When MoAg2Co in Cmcm, No. 63 is calculated with DFT-PBEsol, the cell volume per atom is 14.8 Å3/atom.
When Si replacing B in BaBi2B4O10 in P2_1/c, No. 14 (Wyckoff 4e, x = 0.22, y = 0.58, z = 0.33) is calculated with DFT-HSE06, the charge-state transition level (+/-) referenced to the VBM is 3.77 eV and the charge-state transition level (+/-) under the CBM is 0.93 eV.
When BeNH in P4/nmm, No. 129 is calculated with vdW-DF-cx, the crystallographic density D_x is 1.85 g cm⁻³ and the energy above the convex hull of competing phases is 1 meV atom⁻¹.
We ran DFT-r2SCAN on CrOSe in C2/m, No. 12 (for T = 300 K) and found that its frequency ω at which the normalized cumulative κ_L of 100 nm grains reaches 50% is 94 cm^-1 and its frequency ω at which the normalized cumulative κ_L of 100 nm grains reaches 90% is 244 cm^-1.
We ran r²SCAN+rVV10 on SrCa3Se4 in Cmmm, No. 65 and found that its bulk modulus B_0 is 52 GPa.
We ran DFT-HSE06 on VNi4P16 in C2/c, No. 15 and found that its calculated energy band gap is 0.00 eV.
We ran r²SCAN with HSE06 band edges on H replacing O in rutile (TiO2) (remark: further charges may be stable) and found that its zero-phonon transition energy for hole capture by the q = 0 defect is 3.20 eV, its lattice relaxation energy for hole capture by the 0 charge state is 0.60 eV, its ⟨ħω⟩ (h⁺ capture, initial q = 0) is 83 meV, its lower-bound estimate of the Huang–Rhys parameter S for hole trapping in charge state 0 is 7.2, its classical energy barrier for hole capture by multiphonon emission at charge 0 is 2.80 eV and its E_em (radiative h⁺ capture, initial charge 0) is 2.60 eV.
We ran DFT-r2SCAN on Sc8SiTe4Se3 in R-3m, No. 166 and found that its absorption cross section per unit volume of a small sphere in water from 400 to 700 nm is 18 μm²/μm³ and its absorption cross section per unit volume of a small sphere in water from 700 to 1350 nm is 12 μm²/μm³.
Experimentally, Mn2Au (I4/mmm) has an ordered moment of 4.56 μB (single crystal, for Mn, 295 K, single-crystal neutron diffraction). When Mn2Au in I4/mmm, No. 139 is calculated with DFT-r2SCAN, the highest magnetic moment on any atom is 3.99 μB, the J_s is 0.00 T, the modulus of the electron spin polarization P(E_F) is 0.00 % and the energy advantage of parallel spin alignment over the best alternative arrangement is -394 meV per magnetic atom.
When a film of Pm-3m YZn(110) on P6_3mc GaN(11-20) is calculated with r²SCAN+rVV10 with HSE06 band edges (remark: this method failed a lab check: a barrier's change between two metals on one substrate), the Schottky barrier Φ_n is 1.14 eV and the Schottky barrier Φ_p is 2.06 eV.
We ran r²SCAN+rVV10 on C10H22Br2N2 in C2/c, No. 15 and found that its elastic constant C11 is 17.8 GPa, its elastic constant C12 is 10.0 GPa, its elastic constant C13 is 7.3 GPa, its elastic constant C22 is 25.7 GPa, its elastic constant C23 is 11.6 GPa and its elastic constant C33 is 19.4 GPa.
When YAgOTe in P4/nmm, No. 129 is calculated with HSE06 + spin-orbit coupling, the n_i at 900 K is 6.2e+14 cm^-3.
When p-type conduction in Cu2CdSiTe2S2 in C2, No. 5 is calculated with HSE06 + spin-orbit coupling, the largest ratio of power factor to scattering time at 300 K is 17 ×10¹⁰ W/(m K² s), the largest ratio of power factor to scattering time at 600 K is 40 ×10¹⁰ W/(m K² s) and the largest ratio of power factor to scattering time at 900 K is 58 ×10¹⁰ W/(m K² s).
When Pr2Mn3CoGe4 in P-4m2, No. 115 is calculated with DFT-r2SCAN, the cell volume per atom is 18.6 Å3/atom.
We ran MS-PBEl on Nb2MoAu2 in I4/mmm, No. 139 and found that its cell volume per atom is 16.9 Å3/atom.
Experiment gives CaO (Fm-3m) a cohesive energy of 254.7 kcal/mol. Experiment gives CaO (lime, cubic, Fm-3m) a density of 3.3 g/cm³. When CaO in Cmcm, No. 63 is calculated with DFT-r2SCAN, the crystallographic density D_x is 3.12 g cm⁻³, the energy above the convex hull of competing phases is 96 meV atom⁻¹ and the cohesive energy E_c is 5.58 eV/atom.
We ran DFT-r2SCAN on Ba3MgTiWO9 in P6_3mc, No. 186 and found that its Ti–O nearest-neighbor distance is 1.83 Å, its W–O nearest-neighbor distance is 1.88 Å, its Mg–O nearest-neighbor distance is 2.07 Å and its Ba–O nearest-neighbor distance is 2.85 Å.
When La6CoIr2Au in R3, No. 146 is calculated with DFT-r2SCAN, the mean imaginary dielectric constant ε₂ due to interband transitions at wavelengths of 800 to 2500 nm is 36.
When Na3MoO4Cl in P4/nmm is calculated with DFT-r2SCAN, the dE_g/dP is -2.5 meV/GPa, the calculated bandgap volume deformation potential α_V is 0.10 eV, the calculated rate of change of the minimum vertical gap with the natural logarithm of volume is -0.22 eV and the incompressibility K is 39.6 GPa.
We ran DFT-r2SCAN on Ag3HfF7 in Cm, No. 8 and found that its cell volume per atom is 14.4 Å3/atom.
When LaPd6P4 in P-6m2, No. 187 is calculated with DFT-r2SCAN, the g(E_F) is 0.41 per eV per atom.
We ran rVV10 on W4SeTe7 in Cm, No. 8 (remark: without LO-TO splitting) and found that its ω_max(Γ) is 246 cm^-1.
We ran r²SCAN with HSE06's shift on amorphous Sb-Te-Ge (32 at.% Te and 19 at.% Ge, balance Sb) (remark: a learned potential made the glass) and found that its n (λ = 1550 nm) is 5.736.
We ran DFT-r2SCAN on the (11-20) surface of Ba2AuP in R-3m, No. 166 (4.6 Å thick) and found that its calculated lowest direct band-gap energy E_dir is 1.329 eV.